Computed values

Crystal & Symmetry & System & Functional & Remark & Result & observed \\
\hline
InSiTe & R-3m, no. 166 & electron transport & r2SCAN+SOC & The undoped crystal's own electrons and holes change the coefficient by 10 μV/K or more up to 10¹⁸ per cm³ at 600 K and up to 10¹⁹ at 900 K, and the second set's often at heavier doping and lower temperature too. Those values hang on the gap, and on giving electrons and holes the same relaxation time. r2SCAN usually makes a gap too narrow. HSE06 gives these bands a gap of 0.78 eV & peak τ-scaled power factor σS²/τ at 300 K under the constraint abs(S) ≥ 100 μV K⁻¹ 16 ×10¹⁰ W/(m K² s) & - \\
ZrCuAl & P-6m2, no. 187 & - & DFT (PBEsol) & - & bulk modulus B 121 GPa & - \\
Ca2Pt3O8 & R-3m, no. 166 & - & r2SCAN+rVV10 & - & calculated energy gap 1.42 eV & - \\
FeCo(110)/AgLaOS(001) & - & - & r2SCAN+rVV10 & - & shortest film–substrate distance 2.62 Å; interface dipole potential 0.994 eV & - \\
Rb3NaNb4(PO4)8 & P1, no. 1 & - & HSE06 hybrid DFT & - & E_form -2.50 eV atom⁻¹ & - \\
Na2MgMn2O6 & R-3, no. 148 & - & r2SCAN+U & - & hull distance 35 meV atom⁻¹; mass density 3.82 g cm⁻³ & - \\
Sc5ZrSb6 & C2/m, no. 12 & - & BEEF-vdW & - & density of electronic states g(E) within roughly 0.4 eV on either side of the Fermi level 0.329 states/eV per atom & - \\
PbSe & Cm, no. 8 & - & HSE06 hybrid DFT & - & calculated minimum direct band gap 1.44 eV; calculated electronic band gap Eg with SOC included 0.93 eV; calculated direct gap Eg,dir with spin-orbit coupling included 0.96 eV & PbSe (phase not stated): band gap = 0.26 eV (298 K, direct, at L, optical absorption); PbSe (rocksalt, Fm-3m): smallest direct gap = 0.29 eV (300 K, direct) \\
InSeF & C2/m, no. 12 & - & r2SCAN+rVV10 shifted to the HSE06 gap & - & calculated energy difference ΔE (absorption onset minus band gap) 0.50 eV; lowest photon energy with direct absorption coefficient α_dir ≥ 10 μm⁻¹ 3.52 eV; α_dir(589 nm) 0.00 per μm; maximum theoretical PV efficiency for a 0.5-micrometer-thick absorber (direct absorption only) 11.5 % & - \\
CsSbS2 & P2_1/c, no. 14 & - & r2SCAN+rVV10 & - & frequency of the highest phonon mode 374 cm-1; highest long-wavelength LO phonon frequency ωLO 374 cm-1; average phonon frequency 139 cm-1; first-moment Debye temperature 266 K; largest gap in the vibrational density of states (VDOS) 30 cm-1; energy of zero-point lattice vibrations 25.8 meV atom⁻¹ & - \\
NiCd3 & P4_2/mnm, no. 136 & - & r2SCAN meta-GGA & - & V/N 19.7 Å³ per atom & - \\
WFe4Ir & F-43m, no. 216 & - & r2SCAN meta-GGA & - & principal EFG component Vzz at the W site 0.00 ×10²¹ V/m²; principal EFG component Vzz at the Fe site -4.92 ×10²¹ V/m²; EFG asymmetry parameter η at the Fe site 0.00; principal EFG component Vzz at the Ir site 0.00 ×10²¹ V/m² & - \\
Ti3O5 & C2/m, no. 12 & (0 0 1) face, outermost layer TiO, subsurface O & r2SCAN meta-GGA & - & electron work function 2.43 eV & - \\
Zn3SeS2 & Cc, no. 9 & holes & r2SCAN+SOC & - & peak thermoelectric power factor per relaxation time at 300 K 13 ×10¹⁰ W/(m K² s); peak thermoelectric power factor per relaxation time at 600 K 40 ×10¹⁰ W/(m K² s); peak thermoelectric power factor per relaxation time at 900 K 67 ×10¹⁰ W/(m K² s) & - \\
Na2UO2(BO3) & Cmcm, no. 63 & - & r2SCAN+U & - & Na RMS displacement per axis at 298 K 0.161 Å; U RMS displacement per axis at 298 K 0.068 Å; B RMS displacement per axis at 298 K 0.086 Å; O RMS displacement per axis at 298 K 0.118 Å & - \\
a-In0.54Al0.25W0.12Zn0.09Ox & - & - & r2SCAN meta-GGA & a learned potential made the glass & static relative permittivity εr 15.384 & - \\
MgMn2Si4O12 & C2, no. 5 & - & r2SCAN+U & - & nearest-neighbour Si–O distance 1.59 Å; nearest-neighbour Mn–O distance 1.86 Å; nearest-neighbour Mg–O distance 2.08 Å & - \\
C13H15N3O8 & P-1, no. 2 & - & HSE06 hybrid DFT & - & calculated minimum direct band gap 4.26 eV; calculated electronic band gap Eg with SOC included 4.24 eV & - \\
Fr2PoBr6 & Fm-3m, no. 225 & - & r2SCAN+rVV10 & - & hull distance 0.0 meV atom⁻¹; mass density 5.59 g cm⁻³; ΔHf (incl. SOC) -1.255 eV atom⁻¹ & - \\
lithium niobate-type ZnGeO3 & - & under biaxial strain of -0.8% in the (11-20) plane & PET-OMat-S (machine-learned potential) & - & V/N 9.8 Å³ per atom & - \\
Nb3W2Mo & Cmmm, no. 65 & - & r2SCAN meta-GGA & - & spectral reflectance R(λ) at 450 nm 55 %; spectral reflectance R(λ) at 550 nm 53 %; spectral reflectance R(λ) at 633 nm 58 %; spectral reflectance R(λ) at 650 nm 59 % & - \\
AlSbO3S & P-1, no. 2 & - & r2SCAN+rVV10 & - & calculated minimum direct band gap 1.67 eV & - \\
KCu(CO3)2 & R-3, no. 148 & - & HSE06 hybrid DFT & - & calculated energy gap 2.06 eV & - \\
CdSe & P63mc & - & r2SCAN+rVV10 & - & G-modulus 14.3 GPa; Young's modulus E 39.4 GPa; Poisson ratio (ν) 0.38; mass density 5.60 g cm⁻³; modulus of hydrostatic compression 54.0 GPa; Ranganathan–Ostoja-Starzewski anisotropy index 0.23 & CdSe (F-43m): Young's modulus = 53 GPa (film, on GaSb (211)B substrate, nanoindentation); CdSe (wurtzite, P63mc): density = 5.6738 g/cm³ (298 K, X-ray density), bulk modulus = 53 GPa \\
Li5OsO6 & C2/m, no. 12 & - & r2SCAN meta-GGA & - & band gap pressure coefficient -6.3 meV/GPa; calculated ∂Eg/∂(ln V) 0.59 eV; calculated direct-gap volume deformation potential aV 1.00 eV; fractional change in magnetic moment per fractional change in volume 0.39; modulus of hydrostatic compression 93.9 GPa & - \\
CrSCl & P3m1, no. 156 & nanosheet, layer count 1 & r2SCAN+rVV10 & - & cleavage energy Ecl 0.27 J/m2 & - \\
Ba2GeO2S2 & P2_1/m, no. 11 & electron transport & HSE06+SOC & - & thermoelectric power at 900 K and a carrier density of 1e+18 cm⁻³ -596 uV/K; thermoelectric power at 900 K and a carrier density of 1e+19 cm⁻³ -399 uV/K; thermoelectric power at 900 K and a carrier density of 1e+20 cm⁻³ -213 uV/K; thermoelectric power at 900 K and a carrier density of 1e+21 cm⁻³ -89 uV/K & - \\
ZrTi2Ni3PdAs4 & Pm, no. 6 & - & r2SCAN meta-GGA & - & ρλ along the worst axis 126 ×10⁻¹⁶ Ω m² & - \\
Ag2GeSiTe4 & Fmm2, no. 42 & - & HSE06+SOC & - & intrinsic Seebeck coefficient at 300 K -147 uV/K; intrinsic Seebeck coefficient at 600 K -81 uV/K; intrinsic Seebeck coefficient at 900 K -66 uV/K & - \\
TaV2Si6 & C222, no. 21 & - & optB88-vdW & - & V/N 13.6 Å³ per atom & - \\
BaV2P4O14 & P-1, no. 2 & tin-on-vanadium substitution (Sn(V)), on 1 of 4 sublattice sites & HSE06 hybrid DFT & - & calculated energy separation between the highest filled and lowest empty states 0.899 eV; net spin magnetic moment per cell 7 Bohr magnetons; maximum spin magnetic moment on a single atom 2.407 Bohr magnetons & - \\
Co3Ni & R-3m & (11-20) surface, 7.3 Å film & HSE03 & - & total magnetic moment per atom 1.67 μ_B/atom & - \\